Within r2SCAN+rVV10, SrLa4Se5 in C2/m is found to have an imaginary part of the interband dielectric function at 3 eV of 1.4 and an imaginary part of the interband dielectric function at 5 eV of 7.5.
2H-TaS<sub>2</sub> was studied in TM (remark: doubtful: it includes the strain energy of another functional's geometry), where its formation energy equals -1.16 eV/atom. When TaS2 (P63/mmc) is measured, the formation enthalpy is -354 kJ/mol (powder, Kubaschewski's thermochemical tables).
Zn<sub>2</sub>AuPd<sub>2</sub> in P4/mbm, no. 127 was studied in DFT-r2SCAN (remark: metallic, and in good metals electrons carry most of the heat), where its bulk modulus divided by modulus of rigidity equals 6.28, its longitudinal sound velocity equals 3.80 km s⁻¹, its transverse speed of sound equals 1.38 km s⁻¹, its average acoustic velocity equals 1.56 km s⁻¹, its θ<sub>D</sub> equals 189 K and its minimum lattice thermal conductivity equals 0.60 W m⁻¹ K⁻¹.
L12 AlNi<sub>3</sub> ((001) biaxial strain, ε<sub>∥</sub> = +2%, ε<sub>⊥</sub> = 0) was studied in DFT-r2SCAN, where its N(E) within ~0.2 eV of E<sub>F</sub> equals 0.603 states/eV per atom, its ⟨v<sub>F</sub>⟩ equals 3.030 10⁵ m/s, its spin polarisation near the Fermi level equals -64.79 %, its largest on-site spin moment equals 0.350 μ_B, its ΔE vs. the undeformed cell equals 10.79 meV per atom and its half-trace of the in-plane stress tensor (compression negative) equals 7.893 GPa. As measured, unstrained AlNi3 (cubic Cu3Au type (L1_2), Pm-3m) has an ordered moment of 0.075 μB (for Ni, magnetisation).
Within DFT-r2SCAN, Cr4RhIr7 in P-1 is found to have an ω<sub>p</sub> of 3.56 eV, a √⟨v_F²⟩ of 2.94 ×10⁵ m/s, a ρλ of 12.6 ×10⁻¹⁶ Ω m², a minimum unscreened plasma frequency of 2.99 eV, a maximum plasma frequency of 4.07 eV and a best-axis ρλ of 10.5 ×10⁻¹⁶ Ω m².
Within r2SCAN+rVV10, chalcopyrite CuInTe<sub>2</sub> (001) covered by cubic CdSe (100), coincidence cell 2 is found to have a minimum atom–atom separation across the interface of 2.43 Å.
Within DFT-r2SCAN, tetragonal Ga8CoSm2 in P4/mmm is found to have an electric field gradient V<sub>zz</sub> at Co of -1.30 ×10²¹ V/m², a Co quadrupolar asymmetry parameter η<sub>Q</sub> of 0.00, a modulus of the cobalt nuclear quadrupole coupling e²Qq/h of 13.2 MHz and a highest-frequency Co NQR line of 2.83 MHz.
trigonal Au6KRb3S5 in P31m was studied in r2SCAN+rVV10, where its DOS effective mass m<sub>d</sub>* of the conduction band equals 1.0 m_e, its N<sub>C</sub> (300 K) equals 2.5e+19 per cm³, its energy difference between the first and second conduction bands equals 0.67 eV, its m<sub>h</sub>* equals 3.2 m_e, its m<sub>h</sub>* (DOS) equals 5.1 m_e and its effective density of states for holes at T = 300 K equals 2.9e+20 per cm³.
Within PET-OMat-S (machine-learned potential), HfZr2TaN4 in P2/m is found to have a lowest ω<sub>opt</sub>(Γ) (< 0 if imaginary) of 80.70 cm-1.
Within DFT-r2SCAN, Pt<sub>9</sub>FeCr<sub>2</sub> in P4/mmm, no. 123 is found to have a formation energy of -0.32 eV/atom.
Zn<sub>2</sub>MgBeTe<sub>4</sub> in P-42m, no. 111 was studied in PET-OMat-S (machine-learned potential), where its atomic volume equals 28.9 Å³/atom.
Within r2SCAN + spin-orbit coupling, C<sub>26</sub>H<sub>31</sub>N<sub>3</sub>O<sub>6</sub> in P1, no. 1 is found to have an electronic band gap at the r2SCAN+SOC level of 3.05 eV.
Electrons in ZrRu3C in Pm-3m was studied in r2SCAN + spin-orbit coupling (remark: The undoped crystal's own electrons and holes change the coefficient by 10 μV/K or more up to 10²¹ per cm³ at 300 K, up to 10²¹ at 600 K and up to 10²¹ at 900 K, and the second set's often at heavier doping and lower temperature too. Those values, of which some even have their sign reversed, hang on the overlap, and on giving electrons and holes the same relaxation time. r2SCAN can close a real gap. HSE06 gives these bands no gap), where its Seebeck coefficient (1e+18 cm⁻³ doping, 300 K) equals 0 μV/K, its Seebeck coefficient (1e+19 cm⁻³ doping, 300 K) equals 0 μV/K, its Seebeck coefficient (1e+20 cm⁻³ doping, 300 K) equals 0 μV/K and its Seebeck coefficient (1e+21 cm⁻³ doping, 300 K) equals 0 μV/K.
Within DFT-r2SCAN, CoFeLaC<sub>2</sub> in I-4m2, no. 119 is found to have a reflectance at 450 nm of 46 %, a reflectance at 550 nm of 53 %, a reflectance at 633 nm of 53 % and a reflectance at 650 nm of 53 %.
PtAg in P-6m2 was studied in DFT-PBEsol, where its formation energy equals -0.03 eV/atom.
Zn<sub>3</sub>AuZr<sub>3</sub> in Imm2, no. 44 was studied in DFT-r2SCAN, where its ω<sub>p</sub> equals 3.00 eV, its √⟨v_F²⟩ equals 3.20 ×10⁵ m/s, its ρλ equals 18.9 ×10⁻¹⁶ Ω m², its minimum unscreened plasma frequency equals 1.62 eV, its maximum plasma frequency equals 4.08 eV and its best-axis ρλ equals 10.8 ×10⁻¹⁶ Ω m².
Fm-3m Ag(100) on Fm-3m AgCl(100) was studied in r2SCAN+rVV10, where its closest atomic contact across the interface equals 2.76 Å and its interfacial dipole energy equals -0.536 eV.
Interstitial V in Zn2VN3 in Cmc21 (in equilibrium with the phases into which the crystal would decompose) was studied in r2SCAN with HSE06 band edges (remark: further charges may be stable), where its formation energy E<sub>f</sub> of the defect with charge +2 for a Fermi level at the top of the valence band equals 0.33 eV and its formation energy E<sub>f</sub> of the defect with charge +1 for a Fermi level at the top of the valence band equals 2.12 eV.
Within r2SCAN+rVV10, Cs2Ce2ScS6 in C2/m is found to have an ω<sub>p</sub> of 0.15 eV, a √⟨v_F²⟩ of 0.14 ×10⁵ m/s, a ρλ of 334 ×10⁻¹⁶ Ω m², a minimum unscreened plasma frequency of 0.02 eV, a maximum plasma frequency of 0.19 eV and a best-axis ρλ of 208 ×10⁻¹⁶ Ω m².
Within r2SCAN with HSE06 band edges, the N self-interstitial in cubic antiperovskite BiCa<sub>3</sub>N (optimal growth conditions for forming the defect) is found to have a formation energy E<sub>f</sub> of the defect with charge +2 for a Fermi level at the top of the valence band of 2.47 eV, a formation energy E<sub>f</sub> of the defect with charge +1 for a Fermi level at the top of the valence band of 1.85 eV, a formation energy E<sub>f</sub> of the defect with charge 0 for a Fermi level at the top of the valence band of 2.21 eV and a formation energy E<sub>f</sub> of the defect with charge -1 for a Fermi level at the top of the valence band of 2.78 eV.
Within DFT-r2SCAN, AlPd<sub>4</sub>Ge in Pmc2<sub>1</sub>, no. 26 is found to have an imaginary part of the interband dielectric function at 3 eV of 11 and an imaginary part of the interband dielectric function at 5 eV of 6.5.
Zr2PdGe2 in P4/mbm was studied in DFT-r2SCAN, where its shortest Ge–Ge distance equals 2.48 Å, its shortest Pd–Ge bond length equals 2.59 Å and its shortest Zr–Ge bond length equals 2.73 Å.
Zn<sub>2</sub>CaTe<sub>3</sub> in Cc, no. 9 was studied in AMSET without the carriers' screening of phonons (r2SCAN's bands fitted to HSE06's, with spin-orbit coupling), where its fraction of electron scattering due to polar phonons in the pure crystal at 900 K equals 91 %, its AMSET peak σS² along the most favourable axis divided by σS² along the least favourable axis at equal n-type doping and 900 K equals 13.3, its maximum n-type power factor along the best axis at 900 K (AMSET) equals 7.5 μW/(cm K²), its electron conductivity σ<sub>n</sub> at 900 K (10¹⁹ electrons/cm³, AMSET) equals 63 S/cm and its electron mobility at n = 10¹⁹ cm⁻³ and 900 K (AMSET) equals 39 cm2/V·s.
a-Ti<sub>0.67</sub>Nb<sub>0.17</sub>Ga<sub>0.09</sub>Zr<sub>0.07</sub>O<sub>2.04</sub> was studied in r2SCAN+rVV10 (remark: a learned potential made the glass; this method failed its lab check; its conductivities tend to be low), where its κ<sub>AF</sub>(100 K) equals 0.493 W m⁻¹ K⁻¹, its κ<sub>AF</sub>(150 K) equals 0.718 W m⁻¹ K⁻¹, its κ<sub>AF</sub>(200 K) equals 0.883 W m⁻¹ K⁻¹, its κ<sub>AF</sub>(250 K) equals 1.00 W m⁻¹ K⁻¹, its κ<sub>AF</sub>(400 K) equals 1.19 W m⁻¹ K⁻¹ and its κ<sub>AF</sub>(500 K) equals 1.25 W m⁻¹ K⁻¹.